When trigonal BAlN2 (#156) is calculated with GLLB-SC, the hole mass (harmonic mean over directions) is 0.832 m_e. When cubic lithium arsenide (#225) is calculated with DFT (PBEsol), the hole mass (harmonic mean over directions) is 0.341 m_e, the shear modulus (Hill average) is 34.55 GPa, the Young's modulus (Hill average) is 80.70 GPa, the elastic constant C11 is 60.50 GPa and the elastic constant C12 is 30.49 GPa. We ran DFT (PBE) on rhombohedral CdSnF4 (#166) and found that its hole mass (harmonic mean over directions) is 3.284 m_e, its shear modulus (Hill average) is 20.39 GPa, its Young's modulus (Hill average) is 56.41 GPa, its elastic constant C11 is 99.14 GPa and its elastic constant C12 is 67.47 GPa. When tetragonal ordered SrHf0.5Ti0.5O3 (#127) is calculated with PBEsol+U (remark: doubtful), the hole mass (harmonic mean over directions) is 0.806 m_e. In the lab, unstrained ZnO (P63mc) shows a hole mass of 0.59 m_e (overall value). When zinc oxide (+3.6% biaxial strain in the (0001) plane) is calculated with r2SCAN meta-GGA, the hole mass (harmonic mean over directions) is 0.539 m_e. We ran rSCAN on half-Heusler NiScSb (#216) and found that its hole mass (harmonic mean over directions) is 0.317 m_e. Experimentally, unstrained SiC (3C, F-43m) has a hole mass of 0.45 m_e. When 3C-silicon carbide (+4.5% biaxial strain in the (110) plane) is calculated with GFN1-xTB (tight binding), the hole mass (harmonic mean over directions) is 0.768 m_e, the energy relative to the unstrained cell is 61.40 meV/atom and the mean in-plane stress, positive in tension is 18.14 GPa. When monoclinic Ga4In2AsP5 (#8) is calculated with DFT (PBEsol), the hole mass (harmonic mean over directions) is 0.158 m_e and the energy of mixing from InGa2P3 and InGa2As3 in the Cm structure is 4.355 meV/atom. When In2Ga5AlN8 (Cm) (+1.5% biaxial strain in the (100) plane) is calculated with DFT (PBEsol), the hole mass (harmonic mean over directions) is 0.426 m_e, the energy relative to the unstrained cell is 5.896 meV/atom and the mean in-plane stress, positive in tension is 5.191 GPa. We ran r2SCAN meta-GGA on tetragonal ordered Ga0.5Al0.5P (#115) (+3.6% biaxial strain in the (110) plane, other dimensions held) and found that its hole mass (harmonic mean over directions) is 0.267 m_e, its energy relative to the unstrained cell is 31.05 meV/atom and its mean in-plane stress, positive in tension is 6.383 GPa. When AlBP2 (P-4m2) is calculated with PBE+D3(BJ), the hole mass (harmonic mean over directions) is 0.320 m_e. We ran DFT (PBE) on wurtzite aluminum phosphide and found that its hole mass (harmonic mean over directions) is 0.440 m_e. When triclinic ordered Sr1.5Ca0.5ZnWO6 (#1) is calculated with DFT-LDA (remark: doubtful), the hole mass (harmonic mean over directions) is 0.825 m_e. We ran DFT (PBE) on cubic Al3SrLiP4 (#215) and found that its hole mass (harmonic mean over directions) is 1.292 m_e. We ran DFT (PBEsol) on tetragonal ordered In0.5Al0.5P (#115) and found that its hole mass (harmonic mean over directions) is 0.248 m_e, its shear modulus (Hill average) is 37.98 GPa, its Young's modulus (Hill average) is 97.77 GPa, its elastic constant C11 is 136.3 GPa and its elastic constant C12 is 35.39 GPa. We ran WC on trigonal GaScYN3 (#156) and found that its hole mass (harmonic mean over directions) is 0.640 m_e. As measured, KCl (Fm-3m) has a shear modulus of 9.4 GPa (295 K, Voigt-Reuss-Hill average of measured elastic constants), a Young's modulus of 24.1 GPa, a C11 of 39.5 GPa (single crystal) and a C12 of 6.9 GPa (cubic, single crystal, 298 K, adiabatic). We ran DFT-LDA on potassium chloride and found that its hole mass (harmonic mean over directions) is 1.328 m_e, its shear modulus (Hill average) is 12.01 GPa, its Young's modulus (Hill average) is 31.08 GPa, its elastic constant C11 is 61.96 GPa and its elastic constant C12 is 6.80 GPa. We ran GLLB-SC on tetragonal PbSiS4 (#82) (at 3 GPa) (remark: doubtful) and found that its hole mass (harmonic mean over directions) is 0.360 m_e. We ran PBE+D3(BJ) on CaF2 (Fm-3m) (-3% biaxial strain in the (001) plane) and found that its hole mass (harmonic mean over directions) is 1.868 m_e, its energy relative to the unstrained cell is 15.56 meV/atom and its mean in-plane stress, positive in tension is -5.869 GPa. We ran DFT (PBEsol) on cubic ordered Lu2Mg0.5Hg0.5S4 (#216) and found that its hole mass (harmonic mean over directions) is 0.426 m_e and its energy of mixing from Lu2HgS4 and Lu2MgS4 in the Fd-3m structure is 0.570 meV/atom. When tetragonal GaYN2 (#115) is calculated with PW91, the hole mass (harmonic mean over directions) is 1.493 m_e, the shear modulus (Hill average) is 36.35 GPa, the Young's modulus (Hill average) is 99.24 GPa, the elastic constant C11 is 201.8 GPa and the elastic constant C12 is 61.30 GPa. When Ga5AlP5As (Cm) is calculated with PBE+D3(BJ), the hole mass (harmonic mean over directions) is 0.242 m_e. When Al2AsSb (P-4m2) (-0.75% biaxial strain in the (001) plane) is calculated with r2SCAN meta-GGA, the hole mass (harmonic mean over directions) is 0.223 m_e, the energy relative to the unstrained cell is 0.972 meV/atom and the mean in-plane stress, positive in tension is -0.784 GPa. We ran DFT (PBE) on matlockite (PbFCl) (remark: doubtful) and found that its hole mass (harmonic mean over directions) is 1.514 m_e.